DFT results

Q: What does r²SCAN+rVV10 give for C8H24N7Ta in #12?
A: The volume is 8.4 Å³/atom.

Q: What does r2SCAN give for Ge2 La1 Mg1 Zn1 in #119?
A: The reflectance (450 nm) is 50 %, the reflectance (550 nm) is 55 %, the reflectance (633 nm) is 57 % and the reflectance (650 nm) is 57 %.

Q: What does mBEEF give for a Pt substitutional on Rh (Pt_{Rh}) (site 4 of 4) in Nb2 Rh9 Sc1 in #123 (doped with 2.78% platinum)?
A: The density of states within about 0.4 eV of the Fermi level is 0.657 states/eV per atom.

Measurements on undoped MgO (Fm-3m) find a band gap of 7.8 eV.
Q: What does DD-r²SCANH give for a Ga substitutional on Mg (Ga_{Mg}) in magnesium oxide (MgO) (doped with 3.7% gallium)?
A: The computed widest gap near the Fermi level is 4.896 eV and the computed gap between filled and empty levels is 2.313 eV.

Q: What does r2SCAN give for Ge2 Pt1 Sr2 in #12?
A: The reflectance (450 nm) is 38 %, the reflectance (550 nm) is 42 %, the reflectance (633 nm) is 38 % and the reflectance (650 nm) is 39 %.

Task: estimate the HSE06 result for Sr2Ti4O9F2 in C2/m.
Answer: computed band gap 4.24 eV

Task: estimate the rSCAN result for Mg1 Mo2 O8 Zn1 in #3.
Answer: mean electron effective mass 1.45 m_e

Task: estimate the r2SCAN result for Pt2 Sc3 Zn1 in #164.
Answer: unscreened plasma energy of free electrons 4.92 eV, least unscreened plasma energy over polarisations 3.88 eV, lowest plasmon 12.78 eV, plasmonic quality −ε1/ε2 at 633 nm 0.57, sunlight absorbed by an opaque piece 41 % and daylight through a 10 nm film 49 %

Q: What does r2SCAN give for Ca2ZnGe in P21/m?
A: The volume is 25.0 Å³/atom.

Q: What does PBEsol+DMFT at 600 K with a fixed double counting, paramagnetic give for Mo7 Zr1 in #229?
A: The paramagnet's gap by DMFT is 0.0 eV, the mass enhancement by DMFT is 1.09, the electronic heat capacity coefficient γ by DMFT, per formula unit is 10.1 mJ/(mol K²), the instantaneous local moment by DMFT is 1.755 μB and the lasting local moment by DMFT is 0.08 μB.

Task: estimate the r²SCAN+rVV10 result for Pnma CaSnO3(010) on I-4 Hg2GeSe4(001).
Answer: work of separation 0.785 J/m², shortest distance across 2.12 Å and interface dipole 0.554 eV

Q: What does r²SCAN+U give for Fe4 Mn3 O24 V6 in #2?
A: The hole mass (at 12° from [101]) is 8.8 m_e and the hole mass (at 12° from the normal to the ac plane) is 23 m_e.

Task: estimate the r2SCAN result for copper tungstate (CuWO4) in #2 (for T = 300 K).
Answer: cubic forces at classical thermal displacements percent of harmonic 14, four phonon percent of heat carrying phonons scattering 8 and tunnelling percent of conductivity 4

Task: estimate the HSEsol+SOC result for BaIn2Ga2 in I4/mmm (at 6 GPa).
Answer: lowest optical phonon at the zone centre (negative if imaginary) 28.28 cm⁻¹

Q: What does r²SCAN with HSE06 band edges give for a F substitutional on O (F_{O}) in O5 Ta1 V1 in #14 (4e site, x = 0.01, y = 0.52, z = 0.26, in the growth limit that most favours the defect) (remark: further charges may be stable)?
A: The formation energy with Fermi level in mid gap is -0.85 eV.

Q: What does HSE03 give for a (10-10) film of MgLaCu2 (about 8 Å thick, with Ag for the outermost Cu)?
A: The work function is 3.25 eV.